Computed values

At the r2SCAN with HSE06 band edges level, NbPd3 on H-terminated diamond(110) (remark: this method failed its lab check) shows an electron barrier of 4.83 eV and a hole barrier of 0.47 eV. At the HSE level, the point defect N_Te in ordered ZnTe₀.₇₅Se₀.₂₅ (P4̄3m) shows a transition level above valence band (0/-1) of 0.08 eV and a transition level below conduction band (0/-1) of 2.00 eV. According to r2SCAN+rVV10, C₁₁H₁₃CuN₅O₄ (P1̄) has an electron density of states mass of 15 m_e, an effective density of conduction states at 300 K of 1.4e+21 per cm³, a distance to the next conduction band of its spin of 1.82 eV, a hole density of states mass of 17 m_e, an effective density of valence states at 300 K of 1.8e+21 per cm³ and a distance to the next valence band of its spin of 0.03 eV. According to r2SCAN+rVV10, SnRb₂AsH (P2₁/m) has a band centre from the valence band top (filled shells, As 4s) of -9.94 eV, an electrons per atom (filled shells, As 4p) of 4.1, a band centre from the valence band top (filled shells, As 4p) of -1.72 eV, an electrons per atom (filled shells, H 1s) of 1.2 and a band centre from the valence band top (filled shells, H 1s) of -4.58 eV. According to r2SCAN with HSE06 band edges, the point defect Ce_Ca in rock salt burnt lime (Fm3̄m) (remark: further charges may be stable) has a transition level above valence band (+2/+1) of 2.78 eV and a transition level below conduction band (+2/+1) of 2.53 eV. At the r2SCAN+rVV10 level, W₄Sr₇O₁₉ (C2/m) shows a density of 7.01 g/cm³, an energy above competing phases of -14 meV/atom and a cohesive energy of 6.39 eV/atom. At the r2SCAN+rVV10 level, GaCsTe₂ (C2/c) shows a bulk over shear modulus of 2.40, a longitudinal sound speed of 2.60 km/s, a transverse sound speed of 1.35 km/s, a mean sound speed of 1.51 km/s, a Debye temperature of 133 K and a minimum lattice thermal conductivity of 0.26 W/(m K). At the r²SCAN level, half-Heusler TiCoSb (F-43m) shows an energy above hull of 0.0 meV/atom, a cohesive energy of 4.64 eV/atom, a density of 7.57 g/cm³ and a formation energy with spin-orbit coupling of -0.655 eV/atom. At the HSE level, Co₂AgCs₃Br₈ (P3̄m1) shows a calculated least direct gap of 3.54 eV. According to r2SCAN+rVV10, hexagonal Ru (0001) with a tetragonal Zr₉S₂ (001) overlayer has a work of separation of 4.43 J/m², a shortest distance across of 2.33 Å and a contact potential of -1.48 eV. According to GGA-PBEsol, Nb₇Ta₂ (C2/m) (P = 2 GPa) has a volume of 17.4 Å³ per atom. According to r2SCAN+rVV10, Bi₂In₂Au₃ (C2/m) has a states at the Fermi level per eV per atom of its element (Au 5d) of 0.080, a states at the Fermi level per eV per atom of its element (In 5s) of 0.12, a states at the Fermi level per eV per atom of its element (In 5p) of 0.36, a states at the Fermi level per eV per atom of its element (Bi 6s) of 0.032 and a states at the Fermi level per eV per atom of its element (Bi 6p) of 0.49. At the r²SCAN level, elemental silicon (P222₁) shows an elastic constant (C44) of 72.5 GPa, an elastic constant (C55) of 70.7 GPa and an elastic constant (C66) of 57.0 GPa. At the r2SCAN+rVV10 level, rhombohedral Al₂O₃ (0001) with a D03 Fe₃Al (111) overlayer (remark: this method failed a lab check: work of separation) shows a work of separation of 1.77 J/m². According to GGA-PBEsol, thallium(I) hexafluoroantimonate (R3̄m) (initial space group C2/m) has a volume of 16.7 Å³ per atom. At the r²SCAN level, Ga₈ZnSc₂ (P4/mmm) shows a states at the Fermi level of 0.36 per eV per atom. According to r2SCAN+rVV10, Pr3AlN (Pm-3m) has a states at the Fermi level per eV per atom of its element (Pr 5d) of 0.55, a states at the Fermi level per eV per atom of its element (Al 3p) of 0.035 and a states at the Fermi level per eV per atom of its element (N 2p) of 0.044. At the PET-OMat-S (machine-learned potential) level, Sc2InN (P63/mmc) shows a volume of 17.4 Å³ per atom. According to vdW-DF3-opt2, LuNiSi3 (Cmmm) has a longitudinal speed of sound of 5.91 km/s, a transverse speed of sound of 3.52 km/s and a Debye temperature of 461 K. At the GGA-PBEsol level, the point defect Si_Al (site 1 of 2) in Al₂In₄P₃As₃ (P3m1) (1 out of 8) (remark: doubtful: the moment doesn't fit the electron count, so bands are partly filled on this k-mesh) shows a net spin moment of the cell of 0.556 μB and a largest spin moment on one atom of 0.098 μB. According to r²SCAN, Mg₅Y₆Sb (Cmmm) has an elastic constant (C44) of 46.3 GPa, an elastic constant (C55) of 49.0 GPa and an elastic constant (C66) of 12.7 GPa. At the r2SCAN + spin-orbit coupling level, holes in quartz-type boron orthophosphate (P3₁21) shows a highest power factor over relaxation time (300 K) of 20 ×10¹⁰ W/(m K² s). At the r²SCAN level, DyPm₂Rb₃O₆ (C2/m) shows a formation energy of -2.87 eV per atom. According to r²SCAN, ordered Hf₀.₅Ti₀.₅Ag₂ (P4/mmm) has a quadrupole coupling size (Ti) of 15.4 MHz and a highest NQR line (Ti) of 3.29 MHz. At the GGA-PBEsol level, 2H delafossite copper aluminum dioxide (remark: without LO-TO splitting) shows a highest zone-center phonon of 835 cm⁻¹. In experiments on CuAlO2 (delafossite 3R, R-3m), the highest zone-centre phonon is 773 cm⁻¹ (powder, 300 K, Raman spectroscopy). According to r2SCAN+rVV10, diarsenic triselenide (C2/m) (300 K) has a median speed (heat carriers along the best direction) of 1.5 km/s and a median lifetime (heat carriers along the best direction) of 4.4 ps. According to r²SCAN, FeRh4CuIn2 (P4/mmm) has a magnetisation of 0.48 T and a spin polarisation at Fermi level of -40 %. At the r2SCAN+U level, Ta₃CrSr₄O₁₂ (Im3̄m) shows a formation energy of -3.19 eV per atom. At the r²SCAN level, NiIr3 (C2/m) shows an elastic constant (C11) of 623 GPa, an elastic constant (C12) of 150 GPa, an elastic constant (C13) of 181 GPa, an elastic constant (C22) of 624 GPa, an elastic constant (C23) of 212 GPa and an elastic constant (C33) of 546 GPa. At the HSE level, ordered In₀.₂₅Ga₀.₅Al₀.₂₅As (I4̄2m) shows a formation energy of -0.45 eV per atom. According to r²SCAN, Al₂₀V₂La (Fd3̄m) has a formation energy of -0.22 eV per atom. At the r²SCAN level, Al₃CuRh₂ (P4/mmm) shows a states at the Fermi level of 0.22 per eV per atom.